Computed values

At the HSE06 hybrid DFT level, monoclinic CdCu2SSe3Si (Cm) shows a volume of 21.9 Å3/atom.

According to rVV10, rhombohedral F2O2U (R-3m) has a volume of 15.6 Å3/atom. As measured, it has a volume of 16.03 Å³/atom (diffraction).